Calculated properties

[DFT-r2SCAN] MgCu2TiTe4 [I-42m, no. 121]: calculated Eg (direct) = 0.716 eV
[DFT-HSE06] Cu2CdGeS3Se [Cm]: calculated Eg (direct) = 1.456 eV
[DD-RSH-CAM] YZnPO [R-3m, no. 166]: calculated Eg (direct) = 2.347 eV
[DFT-r2SCAN] wurtzite CdS [P63mc, no. 186], +4.5% (0001) biaxial strain: calculated Eg (direct) = 1.438 eV; vs expt.: unstrained CdS (P63mc): band gap = 2.4 eV (295 K)
[DFT-PBEsol] Zn3Al2Te6 [R3, no. 146]: calculated Eg (direct) = 1.640 eV
[HISS] MgCdZnSe3 [P3m1, no. 156]: calculated Eg (direct) = 2.450 eV, orientationally averaged effective hole mass (harmonic average) = 0.409 m_0
[GW (G0W0@r²SCAN)] HfSSe [P3m1, no. 156], at p = 6 GPa: calculated Eg (direct) = 1.871 eV
[DFT (LDA)] CdZnSeTe [Pmm2, no. 25]: calculated Eg (direct) = 0.483 eV
[GW (G0W0@PBEsol)] C14H8S2 [P21/c], at 4 GPa: calculated Eg (direct) = 3.432 eV
[RS-DDH] Rb3TcO4 [I-42m, no. 121], under uniaxial strain of -2% in the [100] direction: calculated Eg (direct) = 3.722 eV
[HSE03] Rb3TaSe4 [I-43m, no. 217]: calculated Eg (direct) = 2.775 eV, orientationally averaged effective hole mass (harmonic average) = 1.266 m_0
[r²SCAN+SOC] AgBiS2 [P-4m2, no. 115], using the AgInS2 cell parameters: calculated Eg (direct) = 0.247 eV
[DFT-PBEsol] zircon-type ScPO4 [I41/amd, no. 141], under uniaxial strain of +0.8% in the [100] direction: calculated Eg (direct) = 4.914 eV
[PBEsol+D3(BJ)] SnGeO4 [I-4m2]: calculated Eg (direct) = 1.703 eV
[HSE06@PBE] Ge2SSe [Pmn21], -0.8% biaxial strain in the (010) plane: calculated Eg (direct) = 1.471 eV; vs expt.: unstrained Ge2SSe (alloy, Pnma): smallest direct gap = 1.38 eV (polarised absorption and photoreflectance)
[DFT (LDA)] ordered Cd0.5Zn0.5S [P-4m2, no. 115], at p = 1.5 GPa: calculated Eg (direct) = 1.266 eV
[GW (G0W0@PBEsol)] B3PAsSb [P3m1, no. 156], at p = 8 GPa: calculated Eg (direct) = 2.367 eV
[DFT-HSE06] Ba2Ga2TaNbO10 [P-1, no. 2]: calculated Eg (direct) = 4.783 eV
[rVV10] MgPb2I6 [C2/m, no. 12], two-dimensional (2D) nanosheet, 3 monolayers: calculated Eg (direct) = 2.536 eV
[SCAN] AuCuAl2Se4 [I-4, no. 82]: calculated Eg (direct) = 0.904 eV
[r²SCAN0] Al3P2As [C222, no. 21], at p = 1.5 GPa: calculated Eg (direct) = 2.986 eV
[DFT-HSE06] LiSbO3 [R-3c, no. 167]: calculated Eg (direct) = 3.993 eV
[vdW-DF2] ScAuSnS3 [Cmcm, no. 63], using the YAuSnS3 cell parameters: calculated Eg (direct) = 1.264 eV
[r²SCANh] AlS [R-3m, no. 166]: calculated Eg (direct) = 3.381 eV
[DFT-HSE06] SrHfV2O8 [P-3m1, no. 164]: calculated Eg (direct) = 4.793 eV
[HSE06+D3] GeBiTe3 [R-3, no. 148]: calculated Eg (direct) = 0.922 eV
[rev-vdW-DF2] MoO3 [Cmcm, no. 63] (remark: doubtful: the gap is so narrow that the bands may be crossed or inverted): calculated Eg (direct) = 0.899 eV; vs expt.: MoO3 (orthorhombic alpha-MoO3, Pnma): smallest direct gap = 3.2 eV (nanostructure, diffuse reflectance spectroscopy)
[GW (G0W0@r²SCAN)] LaScWO6 [P312], on the lattice of LaAlWO6: calculated Eg (direct) = 5.281 eV
[DD-RSH-CAM] C2F6O3 [P-1, no. 2], at p = 1.5 GPa: calculated Eg (direct) = 12.93 eV
[DFT-HSE06] Mg2BN2Br, thin film exposing the (010) face, thickness of about 10 Å, with substitution of the outermost B by P: calculated Eg (direct) = 2.933 eV
[r²SCAN+D3(BJ)] WMo2Se4Te2 [P3m1, no. 156], under uniaxial strain of +3.6% in the [11-20] direction: calculated Eg (direct) = 0.523 eV
[HSE06+D3(BJ)] C8H6I4 [P-1, no. 2], at p = 1.5 GPa: calculated Eg (direct) = 3.394 eV, orientationally averaged effective hole mass (harmonic average) = 0.881 m_0